PET-OMat-S (machine-learned potential) run on MoTa₅W₄ in P4/mmm finished: bulk modulus = 234 GPa
DFT-r2SCAN run on CaScSn in P4/nmm finished: site moments (Ca) = 0.08 μB, site moments (Sc) = 0.51 μB, site moments (Sn) = -0.04 μB
DFT-r2SCAN run on InO₆SbZn₂ in R3 (remark: signs depend on the cell's orientation) finished: Pockels coefficient (r13) = -1.97 pm/V, Pockels coefficient (r33) = -1.11 pm/V, Pockels coefficient (r51) = -0.79 pm/V, Pockels coefficient (r11) = -0.55 pm/V, Pockels coefficient (r22) = 0.25 pm/V, Pockels coefficient (r41) = 0.00 pm/V
DFT-r2SCAN run on AuIn₄Zr₅ in P4/mmm finished: resistivity times mean free path along worst axis = 33.3 ×10⁻¹⁶ Ω m²
DFT-r2SCAN run on C36 Fe₂Sc finished: rms displacement along one axis at 298 K (Sc) = 0.073 Å, rms displacement along one axis at 298 K (Fe) = 0.070 Å
r²SCAN+U run on NiO₂Se in P1 finished: formation energy = -0.67 eV per atom
r²SCAN0 run on S₃Ti in P2₁/m (remark: the highest polar mode's) finished: TO phonon at Γ = 603 cm⁻¹
r²SCAN+rVV10 run on Ba₃NaS₆Sb in R-3c finished: field gradient Vzz (S) = 14.1 ×10²¹ V/m², field gradient's asymmetry (S) = 0.10, quadrupole coupling size (S) = 23.6 MHz, highest NQR line (S) = 11.8 MHz
HLE16 run on O₃SrTi in P2₁/m, -1.5% strain applied along the [001] axis finished: mean electronic relative permittivity = 3.235, long-wavelength refractive index (mean over directions) = 1.799; vs experiment: unstrained O3SrTi (Pm-3m): electronic permittivity = 6.2 (square of refractive index), refractive index = 2.49 (average index, visible)
DFT-r2SCAN run on C₂Nb₃ in P4/mbm finished: formation energy = -0.29 eV per atom
DFT-r2SCAN run on Nd₃O₇Sb in Cmcm finished: nearest neighbours (Sb–O) = 1.98 Å, nearest neighbours (Nd–O) = 2.31 Å
DFT-r2SCAN run on NiAs-type MnSb finished: bulk modulus = 55 GPa
r²SCAN with HSE06 band edges run on tetragonal perovskite O₃SnSr, vanadium-for-Sn substitution, at the chemical potential limit most favorable to the defect finished: formation energy with Fermi level in mid gap = 0.20 eV
EAM (force field) run on Al₂CuNi₃ in P3m1 (remark: doubtful: it relaxed to a cell whose proportions differ from the given one's by over 8%) finished: volume = 12.8 Å³ per atom
DFT-r2SCAN run on BaCuF₅ in C2/m finished: field gradient Vzz (Ba) = 5.20 ×10²¹ V/m², field gradient's asymmetry (Ba) = 0.98, quadrupole coupling size (Ba) = 29.7 MHz, highest NQR line (Ba) = 17.0 MHz, field gradient Vzz (Cu) = 9.99 ×10²¹ V/m², field gradient's asymmetry (Cu) = 0.30
r²SCAN+rVV10 run on C₆H₁₀Cl₄CuN₈ in P2₁/c finished: volume = 11.1 Å³ per atom; vs experiment: volume = 11.56 Å³/atom (150 K, diffraction)
DFT-r2SCAN run on As₂InPd₇ in I4/mmm finished: permittivity at 633 nm (ε1) = -8.5, permittivity at 633 nm (ε2) = 19
DFT-r2SCAN run on ScTiPd6 in Fm-3m finished: bulk modulus = 179 GPa
DFT-r2SCAN run on BiO₆RhTi in P312, at a temperature of 300 K finished: frequency below which heat is carried (50%) = 61 cm-1, frequency below which heat is carried (90%) = 156 cm-1
DFT-r2SCAN run on full-Heusler LiRh₂Si finished: interband ε2 (3 eV) = 10, interband ε2 (5 eV) = 7.3
AM05 run on cubic Laves phase Al₂Gd finished: magnetic moment = 2.45 μB per atom; vs experiment: saturation moment per atom = 2.3 μB (MgCu2 type (C15), 0 K)
r²SCAN+U run on Al4Pu4O11 in Pm finished: energy above hull = 46 meV/atom, density = 9.93 g/cm³
DFT-r2SCAN run on Nb₆PdV in I4/mmm finished: density of states within about 0.2 eV of the Fermi level = 0.904 states/eV per atom
DFT-r2SCAN run on FLiN₈Si₄Sr₄ in P4nc (remark: signs depend on the cell's orientation) finished: piezoelectric stress coefficient (e15) = -0.07 C/m², piezoelectric stress coefficient (e31) = 0.01 C/m², piezoelectric stress coefficient (e33) = -0.18 C/m²